DFT results

Formula  Space group  Case  experiment  Functional  Remark  Result
orthorhombic Y₂HfCo  Pnma, #62  -  -  r²SCAN  -  Hf–Co nearest-neighbor distance 2.43 Å; Y–Co nearest-neighbor distance 2.79 Å
Ti4NbIn3  I4/mmm  -  -  r²SCAN  -  principal plasma energy ratio ħω_p,mid/ħω_p,max 1; solar absorptance of a flat surface 43 %; T_vis (daylight, 10 nm thick film) 19 %; negative of the ratio of the real to the imaginary part of the permittivity at 633 nm 0.00; optical reflectance for 633 nm light 57 %; polarised reflectance contrast ΔR at 633 nm 2 points
tetragonal SrWNiP₂  I-4m2, #119  -  -  r²SCAN  -  volume-specific absorption cross-section σ_abs/V of a small sphere in H₂O (400–700 nm) 17 μm²/μm³; volume-specific absorption cross-section σ_abs/V of a small sphere in H₂O (700–1350 nm) 6.6 μm²/μm³
CdCl2-type nickel dichloride  -  -  volume = 20.31 Å³/atom (diffraction)  HSEsol  -  volume 21.1 Å³/atom
CsBr4Cl  I41/amd  -  -  r2SCAN+rVV10  -  in-plane (ab) hole effective mass 0.26 mₑ; effective mass of holes in the c direction 26 mₑ
La8PtSn2  C2/m  -  -  r²SCAN  -  interband imaginary permittivity ε″ at 3 eV 12; interband imaginary permittivity ε″ at 5 eV 6.0
CuInSn4  C2/c  -  -  r²SCAN  -  principal component of the electric field gradient at the copper site -1.79 ×10²¹ V/m²; copper electric field gradient (EFG) asymmetry parameter 0.15; unsigned quadrupole coupling constant (QCC) of Cu 9.53 MHz; highest-frequency Cu NQR line 4.78 MHz; principal component of the electric field gradient at the indium site 6.21 ×10²¹ V/m²; indium electric field gradient (EFG) asymmetry parameter 0.89
tetragonal Zr₂TiAg  P4/mmm, #123  -  -  r²SCAN  -  volume 20.1 Å³/atom
hexagonal TaFeSb  P6₃mc, #186  -  -  DFT-LDA  doubtful: it includes the strain energy of another functional's geometry  formation enthalpy -0.18 eV per atom
Cs2Li2TiS4  P42/mcm  -  -  r2SCAN+SOC  -  energy separation of the spin-split valence bands 0.00 meV; spin-splitting parameter α of the valence band 0.00 eV Å; conduction band spin-splitting energy 0.00 meV; conduction band spin splitting parameter α_c 0.00 eV Å
monoclinic ZrNF (zirconium nitride fluoride)  P2₁/c, #14  -  -  r²SCAN  -  electron effective mass 1.00 mₑ
hexagonal TaZrVN₃  P-6, #174  -  -  r2SCAN+SOC  -  volume 11.0 Å³/atom
trigonal LaGeSbO₆  P312, #149  -  -  HSE  -  calculated minimum direct energy gap 5.80 eV; calculated SOC-corrected band gap 5.61 eV; D_calc 6.00 g/cm3; formation energy ΔE_cp relative to the most competing phases -42 meV atom⁻¹
tetragonal SrInI₂F  P4/nmm, #129  -  -  optB86b-vdW  -  D_calc 5.22 g/cm3; formation energy ΔE_cp relative to the most competing phases 47 meV atom⁻¹
tetragonal GeSe₂ (germanium diselenide)  P4₁2₁2, #92  -  -  AM05  -  volume 27.8 Å³/atom
CaSc2TiO6  R3  Li on Ca's site  -  r2SCAN with HSE06 band edges  -  luminescence band width at 300 K for capture of an electron by the defect with charge 0 0.72 eV
SrAs2P  C2/m  -  -  r2SCAN+rVV10  -  volume 24.0 Å³/atom
tetragonal MnFe₂MgN  P4/mmm, #123  -1% biaxial strain in the (001) plane  -  WC  -  N(E) within ~0.2 eV of E_F 0.846 states/eV per atom; near-E_F spin polarization -11.06 %; highest spin moment of any atom 1.429 μ_B
tetragonal LaCeOs₂As₂O₂  P4mm, #99  -  -  r²SCAN  -  net magnetic moment μ 0.00 μB/atom
CaTaWO6  P42nm  -  -  r2SCAN+U shifted to the HSE06 gap  -  long-wavelength index of refraction 2.32; electronic dielectric constant 5.38; index of refraction at 589 nm 2.34; long-wavelength birefringence 0.012; 589 nm birefringence 0.187; energy at which direct absorption first reaches 1 per micrometre 1.61 eV
tetragonal Y₃ScPt₄  P4/mmm, #123  -  -  PET-OMat-S (machine-learned potential)  -  frequency of the lowest Γ-point optical mode (negative values denote imaginary frequencies) 39.75 cm^-1
monoclinic MgZn₂Te₃  Cc, #9  Znᵢ, in the growth that favours it most  -  r2SCAN+rVV10 with HSE06 band edges  further charges may be stable  formation energy ΔE_f with the Fermi level at the center of the bandgap 2.02 eV
tetragonal HfFeNiSi₂  I-4m2, #119  -  -  optPBE-vdW  -  single-crystal elastic constant C33 303.3 GPa; single-crystal elastic constant C44 98.80 GPa; isotropic Poisson ratio (VRH) 0.278; polycrystalline longitudinal sound velocity 5.988 km/s; transverse sound velocity v_t of the polycrystalline aggregate 3.319 km/s; Debye temperature (elastic) 460.3 K
NaPTeO5  P-1  electrons  -  r2SCAN+SOC  -  thermopower at 900 K for a doping level of 1e+18 cm⁻³ -733 μV/K; thermopower at 900 K for a doping level of 1e+19 cm⁻³ -534 μV/K; thermopower at 900 K for a doping level of 1e+20 cm⁻³ -337 μV/K; thermopower at 900 K for a doping level of 1e+21 cm⁻³ -144 μV/K
monoclinic C₅FeO₅  C2/c, #15  -  volume = 16.01 Å³/atom (diffraction)  PET-OMAD-S+D3(BJ) (machine-learned potential)  -  volume 15.4 Å³/atom
cubic Pt₃Bi₂S₂  I2₁3, #199  -  -  r²SCAN  -  electronic DOS at the Fermi energy 0.19 per eV per atom
monoclinic Sr₂Ru₂BP₂  C2/m, #12  -  -  r²SCAN  -  principal component of the electric field gradient at the phosphorus site 2.95 ×10²¹ V/m²; phosphorus electric field gradient (EFG) asymmetry parameter 0.18
tetragonal LaNiCuGaSn  P4/nmm, #129  -  -  r²SCAN  -  unscreened intraband plasma energy 4.48 eV; unscreened plasma energy (minimum over polarisation directions) 3.67 eV; lowest bulk plasmon energy 13.27 eV; negative of the ratio of the real to the imaginary part of the permittivity at 633 nm 0.24; solar absorptance at zero transmittance 42 %; daylight transmission at 10 nm thickness 35 %
AcScF6  R-3  F vacancy  -  DD-RSH-CAM  -  donor level (+/0) above E_v 10.59 eV; donor level (+/0) below E_c 2.83 eV; acceptor level (0/-) above E_v 11.63 eV; acceptor level (0/-) below E_c 1.78 eV
Ba2Pd4PtBi3  P-4m2  -  -  r2SCAN+rVV10  -  electronic DOS at the Fermi energy 0.57 per eV per atom
triclinic Fe₁₁Ga₁₃O₃₂  P-1, #2  -  -  r2SCAN+U  -  Ga–O nearest-neighbor distance 1.84 Å; Fe–O nearest-neighbor distance 2.01 Å
tetragonal ZrNiCu  I4mm, #107  -  -  r²SCAN  -  principal component of the electric field gradient at the zirconium site 1.96 ×10²¹ V/m²; zirconium electric field gradient (EFG) asymmetry parameter 0.00; unsigned quadrupole coupling constant (QCC) of Zr 8.36 MHz; highest-frequency Zr NQR line 2.51 MHz; principal component of the electric field gradient at the nickel site -2.33 ×10²¹ V/m²; nickel electric field gradient (EFG) asymmetry parameter 0.00